First-principles data

Q: What does r2SCAN+U+rVV10 shifted to the HSE06 gap give for orthorhombic MnBC5O5Cl2 (Fdd2)?
A: The static refractive index n(0) is 1.80, the ε∞ is 3.25, the refractive index at a wavelength of 589 nm is 1.85, the birefringence in the long-wavelength limit is 0.083, the birefringence Δn at 589 nm is 0.088 and the V-number is 26.

Q: What does DFT-r2SCAN give for tetragonal CsCo2Se2 (I4/mmm)?
A: The largest local spin moment inside an integration sphere is 2.09 μB.
Experiment gives it an ordered moment of 0.52 μB (single crystal, for Co, SQUID-VSM magnetisation).

Q: What does PET-OMAD-S (machine-learned potential) give for rhombohedral Cd2Zn2S3Se (R3m)?
A: The G_VRH is 22.55 GPa, the Young's modulus (Voigt–Reuss–Hill average) is 60.46 GPa, the elastic tensor component C11 is 96.84 GPa, the elastic tensor component C12 is 45.67 GPa, the elastic tensor component C13 is 42.56 GPa and the elastic tensor component C33 is 114.4 GPa.

Q: What does DFT-PBEsol give for tetragonal CrNi6Sb (P4/mmm) (+1.6% axial strain along [110] at fixed cross-section)?
A: The mean nearest-neighbour (NN) spacing is 2.488 Å, the shortest Sb–neighbor distance in the first coordination shell is 2.546 Å and the distance from antimony to the furthest atom in its first coordination sphere is 2.625 Å.

Q: What does r2SCAN+rVV10 give for orthorhombic CsMgNpTe3 (Cmcm)?
A: The electron mass parallel to the a-axis is 2.6 m_0, the effective mass of electrons along the crystallographic c axis is 2.7 m_0 and the effective mass of electrons along the crystallographic b axis is 28 m_0.

Q: What does DFT-r2SCAN give for tetragonal Mg3Pd12Te (P4/mmm)?
A: The unscreened intraband plasma energy is 3.55 eV, the lowest bare plasma energy over all polarisations is 3.24 eV, the −ε′/ε″ (633 nm) is 0.23, the αs (opaque sample) is 35 %, the VLT (10 nm film) is 22 % and the energy width ΔE of the hyperbolic window is 0.00 eV.

Q: What does r2SCAN+U shifted to the HSE06 gap give for monoclinic La2NiAlO6 (C2/m)?
A: The calculated absorption onset relative to the band gap is 0.23 eV, the direct absorption onset at α = 10 μm⁻¹ is 2.92 eV, the direct-transition absorption coefficient α(589 nm) is 0.00 per μm and the maximum theoretical PV efficiency for a 0.5-micrometer-thick absorber (direct absorption only) is 15.4 %.

Q: What does r2SCAN+U give for perovskite HoVO3 (600 K)?
A: The κ_lat (a axis) is 3.6 W m-1 K-1, the phonon thermal conductivity along b is 3.2 W m-1 K-1 and the c-axis phonon thermal conductivity kph is 3.2 W m-1 K-1.